r2SCAN+rVV10 run on Fm-3m LaTe(100) on Pnma NiGe(001) finished: work of separation W_sep = 1.55 J/m2, minimum distance across the interface d_min = 2.74 Å, work function of LaTe minus that of NiGe = -1.83 eV
r2SCAN with HSE06 band edges run on In₃GaP₄ in P-43m, In-site vacancy (VIn), in the growth regime where the defect forms most readily (remark: further charges may be stable) finished: formation energy for EF in the middle of the band gap = 2.74 eV
HSE06 run on Sc₂Cu₂Al₂InSn in Cmmm, biaxially strained by +2.25% in the (100) plane finished: average volume per atom = 19 Å³ per atom
r2SCAN + SOC run on C₃₀H₃₉N₃O₇ in P1 finished: spin-orbit-induced spin splitting in the valence band = 0.00 meV, conduction-band spin splitting = 0.00 meV
r2SCAN run on Sc₄AuSnC₂ in P-6m2 finished: DOS at EF with SOC = 0.34 per eV per atom
r2SCAN shifted to the HSE06 gap run on Eu₅(BO₃)₃F in Pnma finished: calculated absorption threshold measured from the band-gap energy = 0.22 eV, photon energy hν at the 10 per micron onset of direct absorption = 3.12 eV, direct absorption coefficient at 589 nm = 0.00 per μm, ideal solar cell efficiency for a 0.5 μm thick absorber with direct absorption only = 12.0 %
r2SCAN+rVV10 run on Sr₅PoSe₄ in I4/m finished: m*_DOS (electrons) = 0.85 m0, NC (300 K) = 2e+19 per cm³, energy separation between the two lowest conduction bands = 0.53 eV, effective hole mass = 0.83 m0, mh* (DOS) = 1.6 m0, effective density of states in the valence band at 300 K = 4.9e+19 per cm³
r2SCAN with HSE06 band edges run on ilmenite-type MgSnO₃ in R-3, Li substitutional on Mg (LiMg) finished: N_unpaired (q = +1) = 0.00, N_unpaired (q = 0) = 1, N_unpaired (q = -1) = 0.00
r2SCAN run on Cr₂NiIr₉ in P4/mmm finished: calculated band gap in the presence of spin-orbit coupling = 0.00 eV
r2SCAN run on amorphous Fe₆₃Cr₂₇B₁₀ (remark: a learned potential made the glass) finished: phonon heat capacity Cv(100 K) in the harmonic approximation = 0.250 J/(g K), phonon heat capacity Cv(150 K) in the harmonic approximation = 0.344 J/(g K), phonon heat capacity Cv(200 K) in the harmonic approximation = 0.395 J/(g K), phonon heat capacity Cv(250 K) in the harmonic approximation = 0.425 J/(g K), phonon heat capacity Cv(300 K) in the harmonic approximation = 0.444 J/(g K), phonon heat capacity Cv(400 K) in the harmonic approximation = 0.465 J/(g K)
HSE06 run on Sr₂Bi₂O₂Se₃ in C2/m, biaxially strained by +1.5% in the (001) plane finished: cell parameter a = 13.80 Å, cell length b = 4.155 Å, c = 9.607 Å, calculated density = 6.280 g/cm^3, average nearest-neighbor distance = 2.454 Å, minimum first-shell distance around Sr = 2.485 Å
r2SCAN run on ScRhSi in Pnma, (112) surface finished: E_vac − EF = 4.0 eV
r2SCAN run on Ag6ScF12 in R-3 finished: Ag atomic magnetic moment μ(Ag) = 0.32 Bohr magnetons
PBEsol run on CoNiCuAl₂ in P3m1, pressure: 6 GPa finished: average volume per atom = 12 Å³ per atom
r2SCAN run on SrPt₂GeSb in P2₁/m finished: abs(CQ) for Ge = 28.6 MHz, highest Ge NQR frequency = 4.73 MHz, principal EFG component Vzz at the Sb site = 6.32 ×10²¹ V/m², asymmetry parameter of the electric field gradient at Sb = 0.30, abs(CQ) for Sb = 83.0 MHz, highest Sb NQR frequency = 24.5 MHz
HSE06 run on Li₂TlPSe₄ in I-42m finished: calculated band-gap energy = 2.0 eV
r2SCAN+U run on orthorhombic VPO₄ in Cmcm finished: electron effective mass along b = 2.8 m0, me*[001] = 4.2 m0, effective mass of electrons along the crystallographic a axis = 7.3 m0
r2SCAN with HSE06 band edges run on BiCuPtS₃ in P2₁2₁2₁, Mg substitutional on Cu (MgCu) (remark: further charges may be stable) finished: (+/0) charge transition level above the VBM = 1.27 eV, (+/0) charge transition level below the CBM = 0.01 eV
HSE06 run on InO₂H in Pnnm finished: calculated band-gap energy = 3.7 eV [experiment: InO2H (Pmn21): optical gap 3.7 eV (at an unstated temperature, by diffuse reflectance, on a powder)]
PBEsol+SOC run on Zr₄CoRh in P4/mmm, (1+1) SL finished: DOS within ~0.4 eV of EF = 1.018 states/eV per atom, largest single-site spin moment (m_max) = 0.728 Bohr magnetons, maximum on-site orbital magnetic moment (absolute value) = 0.041 Bohr magnetons
r2SCAN run on Hf2GaSi in P21/m, (10-1) surface finished: surface energy = 1.8 J/m2
HSE06 + SOC run on CaMgP₂O₇ in P-1, free holes (remark: The holes are so heavy that they may hop rather than move in bands, which the calculation assumes) finished: thermoelectric power (TEP) at 600 K with doping of 1e+18 per cubic centimetre = 775 uV/K, thermoelectric power (TEP) at 600 K with doping of 1e+19 per cubic centimetre = 576 uV/K, thermoelectric power (TEP) at 600 K with doping of 1e+20 per cubic centimetre = 377 uV/K, thermoelectric power (TEP) at 600 K with doping of 1e+21 per cubic centimetre = 172 uV/K
r2SCAN run on La₂MgCu₂ in P4/mbm finished: real permittivity ε′ at 633 nm = -6.9, imaginary dielectric function ε2(633 nm) = 10
r2SCAN run on Zr5Rh2Al4 in Pbam finished: L* = 80, CIE a* = -1, yellowness (b*) = 2, CIELAB chroma C* = 2